Computed values

## B₆Ba₈N₁₂Zn (Fd3̄m)
an estimate of Ce³⁺'s light (PBEsol ΔSCF and a learned potential's force constants) results
remark: in a strongly distorted host
estimated Stokes shift of Ce³⁺: 0.50 eV
estimated width of each of Ce³⁺'s two emission bands at 300 K: 290 meV

## monoclinic lanthanum oxyorthosilicate
an estimate of Ce³⁺'s light (r²SCAN+U ΔSCF and a learned potential's force constants) results
estimated Stokes shift of Ce³⁺: 0.16 eV
estimated width of each of Ce³⁺'s two emission bands at 300 K: 164 meV